DFT results

Calculations on conduction-band electrons in orthorhombic Na2BO2(OH) (Pnma, #62) with HSE06 + spin-orbit coupling yield a highest power factor over relaxation time (300 K) of 3.1 ×10¹⁰ W/(m K² s), a highest power factor over relaxation time (600 K) of 8.6 ×10¹⁰ W/(m K² s) and a highest power factor over relaxation time (900 K) of 16 ×10¹⁰ W/(m K² s).

With r²SCAN shifted to the HSE06 gap, we obtain for hexagonal LaCeH2Se2 (P-6m2, #187) a calculated onset above band gap of 0.18 eV, an onset of direct absorption at 10 per μm of 4.87 eV, a direct absorption at 589 nm of 0.00 per μm and an efficiency of an ideal solar cell 0.5 μm thick by direct absorption of 5.9 %.

With DFT-r2SCAN, we obtain for the (10-11) surface of Ti2InN (P63/mmc) (ending in half a plane of N over In) a work function of 4.0 eV.

With DFT-HSE06, we obtain for a (110)-oriented orthorhombic Au2Cu3 surface (Immm, #71) (thickness t = 8.6 Å) a density of states within about 0.2 eV of the Fermi level of 0.271 states/eV per atom.

Calculations on Al in dilute solid solution in D03 FeCo3 with DFT-r2SCAN (remark: it replaces Co) yield a heat of solution at saturation of -0.01 eV and a change of volume of 1.5 Å³ per solute atom.

With r²SCAN+rVV10, we obtain for orthorhombic BaYb2Se4 (Pnma, #62) a nearest neighbours (Yb–Se) of 2.80 Å and a nearest neighbours (Ba–Se) of 3.30 Å.

With r²SCAN+rVV10, we obtain for trigonal Cu2Se3 (P3m1, #156) a density of 6.03 g/cm³, an energy above competing phases of 26 meV/atom, a cohesive energy of 3.41 eV/atom and a states at Fermi level of 0.59 per eV per atom.

Calculations on a (100)-oriented wurtzite-derived Zn2PN3 surface with r²SCAN+rVV10 yield a surface ionization energy of 5.4 eV.

With DFT-r2SCAN, we obtain for rhombohedral K2Na2BeP2 (R-3m, #166) a net magnetic moment of 0.0 μB per atom.

With HSE06 + spin-orbit coupling, we obtain for hole carriers in orthorhombic TaSbO4 (Pnna, #52) a Seebeck coefficient at 300 K (doping 1e+18 per cm³) of 704 μV/K, a Seebeck coefficient at 300 K (doping 1e+19 per cm³) of 505 μV/K, a Seebeck coefficient at 300 K (doping 1e+20 per cm³) of 306 μV/K and a Seebeck coefficient at 300 K (doping 1e+21 per cm³) of 109 μV/K.

Calculations on the Zn self-interstitial (Zn_i) in orthorhombic Cd3ZnO4 (Pmn2_1, #31) with DFT-HSE06 (remark: further charges may be stable) yield a transition level above valence band (+2/+1) of 1.26 eV, a transition level below conduction band (+2/+1) of 0.05 eV, a transition level above valence band (+1/0) of 1.29 eV and a transition level below conduction band (+1/0) of 0.01 eV.

With DFT-r2SCAN, we obtain for monoclinic Fe3Co2Ir4 (C2/m, #12) a field gradient Vzz (Co) of -3.32 ×10²¹ V/m², a quadrupole coupling size (Co) of 33.7 MHz and a highest NQR line (Co) of 7.15 MHz.

With r²SCAN+rVV10 shifted to the HSE06 gap, we obtain for SrCuAlTe3 (P21/m) a calculated onset above band gap of 0.08 eV, an onset of direct absorption at 10 per μm of 2.43 eV, a direct absorption at 589 nm of 4.9 per μm and an efficiency of an ideal solar cell 0.5 μm thick by direct absorption of 23.0 %.

Calculations on Ir2MnGa (Fm-3m) with DFT-r2SCAN yield an absorption of a small sphere in water (400 to 700 nm) of 10 μm²/μm³ and an absorption of a small sphere in water (700 to 1350 nm) of 5.8 μm²/μm³.

Calculations on tetragonal BaAgSb (I4_1md, #109) with r²SCAN+rVV10 yield an electrons per atom (filled shells, Ba 5p) of 6.0, a band centre from the valence band top (filled shells, Ba 5p) of -13.72 eV, an electrons per atom (filled shells, Ag 4d) of 9.9, a band centre from the valence band top (filled shells, Ag 4d) of -4.87 eV, an electrons per atom (filled shells, Sb 5s) of 1.7 and a band centre from the valence band top (filled shells, Sb 5s) of -9.03 eV.

With DFT-HSE06, we obtain for the (010) surface of AlCu (P21/m) (10.0 Å film) (remark: doubtful: it includes the strain energy of another functional's geometry) a surface energy of 1.3 J/m².

With DFT-r2SCAN, we obtain for tetragonal La2Ni4Si3P (P4mm, #99) a formation energy of -0.9 eV per atom.

Calculations on tetragonal Li2BeGeO4 (I-4, #82) with DFT-r2SCAN yield an electron density of states mass of 0.53 m_e, an effective density of conduction states at 300 K of 9.7e+18 per cm³, a distance to the next conduction band of 1.96 eV, a hole mass of 2.5 m_e, a hole density of states mass of 3.0 m_e and an effective density of valence states at 300 K of 1.3e+20 per cm³.

Experiment gives HfSe3 (P21/m) a band gap of 1.02 eV. Calculations on HfSe3 (Cmcm) with DFT-HSE06 yield a calculated band gap of 0.8 eV.

With DFT-r2SCAN, we obtain for hexagonal KSr(CO3)F (P-6m2, #187) a powder d of 1.34 pm/V, a largest d with pump and harmonic polarised alike of 1.95 pm/V and a Miller ratio of 0.689 pm/V.

Calculations on orthorhombic S (Fddd, #70) with r²SCAN+rVV10 yield a calculated least direct gap of 1.80 eV.

Calculations on monoclinic O2BrF (Cc, #9) with GLLB-SC yield a calculated band gap of 5.0 eV.

With mBEEF, we obtain for YFe2Al2 (I4/mmm) a density of states within about 0.2 eV of the Fermi level of 0.653 states/eV per atom, a spin polarisation near the Fermi level of -10.70 % and a largest spin moment on one atom of 2.009 μB.

Calculations on trigonal BaAgAu2Zn2 (P-3m1, #164) with DFT-r2SCAN yield a colour CIELAB (L*) of 85, a colour CIELAB (a*) of -1, a colour CIELAB (b*) of 6 and a colour CIELAB (C*) of 6.